Ta$_{4}$AlC$_{3}$ (space group P6$_{3}$/mmc), compare: mixture by PBEsol → V$_{0}$ (PBEsol) 12.61 Å³ per atom, E$_{f}$ (PBEsol) -0.650 eV/atom; vs experiment: volume 12.64 Å³/atom (293 K, diffraction)